Crystal	Space group	Case	Method	Remark	Average volume per atom [Å^3/atom]	experiment
Mg2ScNb3N6	C2/m	-	r2SCAN meta-GGA	-	10.6	-
A7 elemental phosphorus	R-3m	-0.5% uniaxial strain along [1-100]	rev-vdW-DF2	-	16.1	unstrained P (Cmce): volume = 19.03 Å³/atom (293 K, diffraction)
Al	Fm-3m	-	r2SCAN meta-GGA	-	16.0	volume = 16.60 Å³/atom (diffraction)
Rb2Sc2InTe6	C2/m	-	r²SCAN+rVV10	-	36.1	-
hexagonal ZrO	P-62m	at 15 GPa	CHGNet 0.3.0 (machine-learned potential)	-	11.9	ZrO (Fm-3m) at ambient pressure: volume = 12.33 Å³/atom (diffraction)
KNiO6I	P312	-	r2SCAN meta-GGA	-	14.3	-
Sn12PoS23	R3	-	HSE06+D3	-	22.4	-
Rb2WO2F4	P-1	-	r2SCAN meta-GGA	-	16.8	-
bismuthinite (bismuth trisulfide)	Pnma	no spin	r²SCAN+rVV10	-	26.8	Bi2S3 (Pnma): volume = 24.91 Å³/atom (diffraction)
KSr3AlTiRu2O12	Fd-3m	-	r2SCAN meta-GGA	-	11.7	-
HoNi4P2	P42/mnm	-	r2SCAN meta-GGA	-	12.6	-
Ni5Rh5Pt2	C2/m	-	r2SCAN meta-GGA	-	12.9	-
HfNbSnC	P-3m1	-	rVV10	-	17.1	-
C7H3ClN2O2	P-1	at 3 GPa	rVV10	-	10.5	C7H3ClN2O2 (P-1) at ambient pressure: volume = 12.91 Å³/atom (294 K, diffraction)
Fr2MoOI5	I4mm	-	GGA-PBEsol	not the ground state	40.9	-
Na5TlSn3	P21/c	-	r2SCAN meta-GGA	-	30.2	-
ScTiN	P-6m2	-	HISS+SOC	-	13.7	-
HfTaC	Pnma	-	r2SCAN meta-GGA	-	14.9	-
GeSiTe3	P-31m	-	r²SCAN+rVV10	-	29.0	-
In5Sn2	C2/m	-	r2SCAN meta-GGA	-	26.9	-
C6H10Ba2O12S2	P21/m	-	r²SCAN+rVV10	-	11.2	volume = 11.31 Å³/atom (295 K, diffraction)
MoF6	P-31m	at 2 GPa	vdW-DF2	-	13.2	MoF6 (Pnma) at ambient pressure: volume = 14.21 Å³/atom (diffraction)
AgCu2TaS4	P-42m	-	r2SCAN meta-GGA	-	22.9	-
SrCdO2	Pnma	-	GGA-PBEsol	-	14.8	-